First-principles data

AuInS2 (Ibam); r²SCAN+rVV10; elastic constant (C11) 65.6 GPa; elastic constant (C12) 26.6 GPa; elastic constant (C13) 18.9 GPa; elastic constant (C22) 32.9 GPa; elastic constant (C23) 8.9 GPa; elastic constant (C33) 81.3 GPa
triclinic C₁₅H₁₆Cl₂N₂Pd (No. 2); r²SCAN+rVV10; electron density of states mass 8.2 m_e; effective density of conduction states at 300 K 5.9e+20 per cm³; distance to the next conduction band 0.07 eV; hole mass 18 m_e; hole density of states mass 13 m_e; effective density of valence states at 300 K 1.1e+21 per cm³
Al₂O₃(100) (C2/m) on top of InGaP₂(001) (P4̄m2) [zincblende (100)]; r²SCAN+rVV10 with HSE06 band edges; valence offset (film less substrate) -3.56 eV; conduction offset (film less substrate) 1.30 eV
orthorhombic Ga₄AlAs₂Sb₃ (No. 44); DFT-r2SCAN; lowest optical phonon at the zone centre (negative if imaginary) 54.05 cm⁻¹; mean lattice thermal conductivity at 300 K 21.15 W/(m K); mean lattice thermal conductivity at 300 K with a single isotope of each element 21.49 W/(m K)
LaAgGa2 (Pnma); DFT-r2SCAN; mean Bader basin volume (La) 22.4 Å³; mean Bader basin volume (Ag) 22.3 Å³; mean Bader basin volume (Ga) 19.9 Å³
orthorhombic LaTc₄Ge₂ (No. 65); DFT-r2SCAN; volume 17.9 Å³/atom
hexagonal Si₅C₂N₄ (No. 185), (101̄0) slab; DFT-r2SCAN (remark: may be polar); surface energy 3.23 J/m2
orthorhombic La₄PdAg₃ (No. 25), biaxially strained by -0.75% in the (001) plane; SevenNet-l3i5 (machine-learned potential); energy relative to the unstrained cell 0.423 meV/atom; mean in-plane stress, positive in tension -0.326 GPa
tetragonal Y₂Mg₂Ru (No. 139); DFT-r2SCAN; plasma frequency 4.50 eV; rms Fermi velocity 6.32 ×10⁵ m/s; resistivity times mean free path 16.1 ×10⁻¹⁶ Ω m²; lowest plasma frequency 4.15 eV; highest plasma frequency 5.12 eV; resistivity times mean free path along best axis 11.5 ×10⁻¹⁶ Ω m²
monoclinic LaBS₃ (No. 11), calculated at 300 K; DFT-r2SCAN; cubic forces at classical thermal displacements percent of harmonic 17; four phonon percent of heat carrying phonons scattering 21; tunnelling percent of conductivity 22
monoclinic HfS₃ (No. 11); DFT-HSE06; calculated least direct gap 2.03 eV; vs measured: HfS3 (monoclinic ZrSe3-type, P21/m): smallest direct gap 2.3 eV (nanostructure, UV-vis-NIR absorption)
hexagonal TiPdGe (No. 189), uniaxial strain ε = -0.5% along [112̄0]; DFT-PBEsol; lowest optical phonon at the zone centre (negative if imaginary) 85.76 cm⁻¹
low-temperature 4H-SrMnO₃; r²SCAN+U shifted to the HSE06 gap; refractive index at 589 nm (along a) 2.35; refractive index at 589 nm (along b) 2.35; refractive index at 589 nm (along c) 2.51
UO3 (Pnma); G0W0 from r²SCAN (with r²SCAN's spin-orbit coupling added); calculated least direct gap by G0W0 with spin-orbit coupling 3.45 eV; calculated excess of the least direct gap over the band gap by G0W0 with spin-orbit coupling 0.00 eV
ML WS₂ supported on Fe(100); r²SCAN+rVV10; unrelaxed work of separation 1.013 J/m²; spacing 2.298 Å; work function of the contact 3.841 eV; change of vacuum level on adding the sheet 0.517 eV
tetragonal ZnAu₂SnS₄ (No. 121); HSE06 with spin-orbit coupling where it matters, over all directions; mean electron mass 0.10 m_e